Calculated properties

Crystal & Space group & expt. & Method & Remark & Result \\
\hline
NiSnF$_{6}$ & R$\bar{3}$ & - & r2SCAN+U & - & largest atomic moment 1.77 μB; magnetisation 0.00 T; lead of parallel spins over the best other order -1 meV per magnetic atom \\
α-cobalt iodide & P$\bar{3}$m1 & - & r2SCAN+rVV10 & - & largest atomic moment 2.50 μB; magnetisation 0.00 T; lead of parallel spins over the best other order -10 meV per magnetic atom \\
Sr2HfZn & Pmma & - & r2SCAN meta-GGA & the magnetic order is undecided & largest atomic moment 0.04 μB; magnetisation 0.01 T; size of the spin polarisation at Fermi level 11 % \\
InRu2O6 & P-3m1 & - & r2SCAN meta-GGA & - & largest atomic moment 0.64 μB; magnetisation 0.00 T; size of the spin polarisation at Fermi level 0.00 %; lead of parallel spins over the best other order -52 meV per magnetic atom \\
RbTl$_{3}$Ca$_{8}$CoTa$_{10}$NbO$_{39}$ & P1 & - & r2SCAN meta-GGA & - & largest atomic moment 2.77 μB; magnetisation 0.00 T; lead of parallel spins over the best other order -8.5 meV per magnetic atom \\
K$_{2}$GeH$_{2}$ & P$\bar{1}$ & - & r2SCAN meta-GGA & the magnetic order is undecided & largest atomic moment 0.01 μB; magnetisation 0.02 T; size of the spin polarisation at Fermi level 33 % \\
MnPdGe$_{2}$ & P2$_{1}$/m & - & r2SCAN meta-GGA & the magnetic order is undecided & largest atomic moment 3.43 μB; magnetisation 0.55 T; size of the spin polarisation at Fermi level 5 %; lead of parallel spins over the best other order 0.0 meV per magnetic atom \\
Cu6B12O25 & P1 & - & r2SCAN+U & the magnetic order is undecided & largest atomic moment 0.73 μB; magnetisation 0.12 T; lead of parallel spins over the best other order -3 meV per magnetic atom \\
TcFe$_{5}$Ga$_{4}$ & Pmmm & - & r2SCAN meta-GGA & - & largest atomic moment 2.86 μB; magnetisation 0.00 T; size of the spin polarisation at Fermi level 0.00 %; lead of parallel spins over the best other order -105 meV per magnetic atom \\
Cu2MnGeSe4 & I-42m & - & r2SCAN meta-GGA & - & largest atomic moment 4.26 μB; magnetisation 0.00 T; lead of parallel spins over the best other order -11 meV per magnetic atom \\
Co$_{3}$MnSe$_{4}$ & I$\bar{4}$2m & - & r2SCAN+rVV10 & - & largest atomic moment 4.14 μB; magnetisation 0.13 T; lead of parallel spins over the best other order -210 meV per magnetic atom \\
CeB$_{2}$C & R$\bar{3}$m & - & r2SCAN meta-GGA & - & largest atomic moment 0.61 μB; magnetisation 0.00 T; size of the spin polarisation at Fermi level 0.00 %; lead of parallel spins over the best other order -10 meV per magnetic atom \\
MnCo$_{3}$B$_{4}$ & Pm & Co0.75Mn0.25B (alloy, Pnma): saturation moment per atom = 0.2646 μB (VSM) & r2SCAN meta-GGA & - & largest atomic moment 2.19 μB; magnetisation 0.42 T; size of the spin polarisation at Fermi level 64 %; lead of parallel spins over the best other order 12 meV per magnetic atom \\
Ti$_{3}$Cu$_{3}$Sb$_{4}$ & R3m & - & r2SCAN+rVV10 & the magnetic order is undecided & largest atomic moment 0.77 μB; magnetisation 0.07 T; size of the spin polarisation at Fermi level 33 %; lead of parallel spins over the best other order 1 meV per magnetic atom \\
CoNiSi & Pnma & - & r2SCAN meta-GGA & the magnetic order is undecided & largest atomic moment 1.16 μB; magnetisation 0.46 T; size of the spin polarisation at Fermi level 1 %; lead of parallel spins over the best other order 0.0 meV per magnetic atom \\
CuCdPtO4 & P2/m & - & r2SCAN+rVV10 & - & largest atomic moment 0.61 μB; magnetisation 0.00 T; lead of parallel spins over the best other order -14 meV per magnetic atom \\